BaCl<sub>2</sub>Cu<sub>2</sub>O<sub>6</sub>Te<sub>2</sub> (P2<sub>1</sub>, #4) by r²SCAN -> volume 18 Å³/atom
Cu2InGaSe4 (I-42m) by HSE06 -> volume 23 Å³/atom
CrH<sub>6</sub>La (R-3m, #166) by HSE06 (remark: not the ground state) -> volume 10 Å³/atom
N<sub>12</sub>Sr<sub>3</sub>W<sub>5</sub> (Ia-3d, #230) by r²SCAN -> volume 14 Å³/atom
C8H16N2O8S2 (P-1), -1.5% uniaxial strain along [001] by r²SCAN+D3(BJ) -> volume 9 Å³/atom; vs experiment: unstrained C8H16N2O8S2 (P-1): volume 9.32 Å³/atom (295 K, diffraction)
K<sub>3</sub>CmV<sub>2</sub>O<sub>8</sub> (P2<sub>1</sub>/m, #11) by r²SCAN -> volume 16 Å³/atom
Br<sub>3</sub>CrHg (R-3, #148) by r²SCAN+U+rVV10 -> volume 31 Å³/atom
Tb5Rh4Ge10 (P4/mbm) by r²SCAN -> volume 19 Å³/atom
NScSnTi (P-3m1, #164) by PBEsol -> volume 15 Å³/atom
SnTi<sub>2</sub> (P6<sub>3</sub>/mmc, #194) by LDA -> volume 17 Å³/atom; vs experiment: volume 17.81 Å³/atom (diffraction)
BaCuLaS<sub>3</sub> (Cmcm, #63) by PBEsol -> volume 24 Å³/atom
Pt3AgAu (Cm) by PET-OMAD-S (machine-learned potential) -> volume 16 Å³/atom
Cd<sub>3</sub>S<sub>2</sub>Te<sub>2</sub>Zn (R3m, #160) by HSE06 -> volume 29 Å³/atom
Ag<sub>4</sub>Ba<sub>2</sub>Ge<sub>3</sub>In (P-4m2, #115) by r²SCAN -> volume 24 Å³/atom
AlBr<sub>6</sub>K (P1, #1) by r²SCAN+rVV10 -> volume 34 Å³/atom
Hf<sub>2</sub>IrPd (Fm-3m, #225) by r²SCAN-L -> volume 18 Å³/atom